DFT results

compound  space group  system  functional  result  measured
MoN-terminated MoN(112̄0) covered by Sn(100)  -  -  r2SCAN+rVV10  work of separation 2.20 J/m²; work of adhesion (at most twice the metal's surface energy) 1.19 J/m²; contact angle 0 degrees; spacing 2.05 Å  -
YPt₂Ge₂  P4/nmm  under 3 GPa  r2SCAN-L  computed band gap 0.00 eV  -
V₁₃Pd₃  Amm2  -  PBEsol  density of states within about 0.4 eV of the Fermi level 1.019 states/eV per atom  -
Sr₃Pt₂Sb₃  Cmcm  -  r2SCAN+rVV10  formation energy -1.06 eV/atom  -
ZnMnO(AsO₄)  Pnma  -  r2SCAN+U and HSE06  static dielectric constant 10.2  -
KTlH₂Br₄  I422  -  B3LYP  computed smallest direct gap 4.909 eV; shear modulus (Hill average) 4.52 GPa; Young's modulus (Hill average) 11.93 GPa; elastic constant C11 19.39 GPa; elastic constant C12 13.11 GPa; elastic constant C13 5.59 GPa  -
ZnSnAsP  I2₁2₁2₁  under uniaxial strain of +2.4% in the [100] direction  GLLB-SC  computed band gap 0.74 eV  -
CdAl₂O₄  P4̄2m  -  PBEsol  shear modulus (Hill average) 37.51 GPa; Young's modulus (Hill average) 101.0 GPa; elastic constant C11 135.5 GPa; elastic constant C12 110.1 GPa; elastic constant C13 79.84 GPa  -
Sr₂PtGeN  P2₁/m  -  r2SCAN  mean Bader charge (Sr) 1.43 e; mean Bader charge (Pt) -1.58 e; mean Bader charge (Ge) 0.47 e; mean Bader charge (N) -1.76 e  -
CaPtAl  P6̄2m  -  PBEsol  volume 19.3 Å³/atom  CaPtAl (Pnma): volume = 19.82 Å³/atom (293 K, diffraction)
Rb₂NaPaS₄  P2/m  -  r2SCAN+rVV10 shifted to the HSE06 gap  refractive index at 589 nm (at 52° from c) 2.09; refractive index at 589 nm (along b) 2.29; refractive index at 589 nm (at 35° from a) 2.34  -
BaAu₂(SO₄)₄  C2/m  -  r2SCAN  strongest infrared line 858 cm-1; strongest infrared line's intensity 5671 km/mol; total infrared intensity 14364 km/mol; highest polar longitudinal frequency 1341 cm-1  -
Ba₂Ta₂O₇  Cmcm  -  r2SCAN  elastic constant (C11) 324 GPa; elastic constant (C12) 44.2 GPa; elastic constant (C13) 120 GPa; elastic constant (C22) 115 GPa; elastic constant (C23) 48.5 GPa; elastic constant (C33) 245 GPa  -
Y₂CuAgSe₄  C2/m  ordering with C2/m symmetry, 100% of pairs unlike  MACE-MPA-0 (machine-learned potential)  shear modulus (Hill average) 19.60 GPa; Young's modulus (Hill average) 51.41 GPa; highest zone-centre vibration of the computed cell 203.5 cm⁻¹; energy relative to the Pm order 3.224 meV/atom; Poisson's ratio (Hill average) 0.312; longitudinal speed of sound in a polycrystal 3.614 km/s  -
NaYS₂(0001)/In₄Sn₃O₁₂(001) interface  -  -  r2SCAN+rVV10  work of separation 0.87 J/m²; shortest distance across 2.19 Å; interface dipole -2.52 eV  -
Lu₃IrCo₂  P3̄m1  keeping the Sc₃IrCo₂ lattice  r2SCAN  magnetic moment 0.14 μB/atom  -
wurtzite GaN  P6₃mc  oxygen-beryllium pair (O_N–Be_Ga)  r2SCAN  lowest energy found relative to the nearest pair (charge 0, 3.23 Å apart) 0.40 eV; lowest energy found relative to the nearest pair (charge 0, 3.73 Å apart) 0.47 eV; lowest energy found relative to the nearest pair (charge 0, 3.74 Å apart) 0.47 eV; lowest energy found relative to the nearest pair (charge 0, 4.54 Å apart) 0.51 eV  -
B₃NO₆  P1  -  r2SCAN  formation energy -1.88 eV/atom  -
Li₆O(AsO₄)I  F4̄3m  -  r2SCAN  formation energy -1.93 eV/atom  -
double perovskite Sr₂InNbO₆  P2₁/c  holes in the valence band  HSE06 + SOC  Seebeck coefficient at 600 K (doping 1e+18 per cm³) 831 μV/K; Seebeck coefficient at 600 K (doping 1e+19 per cm³) 632 μV/K; Seebeck coefficient at 600 K (doping 1e+20 per cm³) 434 μV/K; Seebeck coefficient at 600 K (doping 1e+21 per cm³) 239 μV/K  -
ordered In₀.₅Ga₀.₅P₀.₂₅As₀.₇₅  P3m1  under uniaxial strain of +1.2% in the [0001] direction  r2SCAN+rVV10+SOC  volume 24.8 Å³/atom  -
Ti₄Ru₅Sn  P4/mmm  -  r2SCAN  mean interband ε2 from 800 to 2500 nm 20  -
ordered Hg₀.₂₅Cd₀.₇₅Te  P4̄3m  cadmium-on-mercury antisite, growth conditions most conducive to defect formation  r2SCAN+rVV10 with HSE06 band edges  formation energy with Fermi level in mid gap -0.01 eV  -
CrOF  Pmmn  -  r2SCAN+rVV10  barrier to sliding 14.12 meV/Å²; barrier to sliding, at the harder gap if there are two 14.12 meV/Å²  -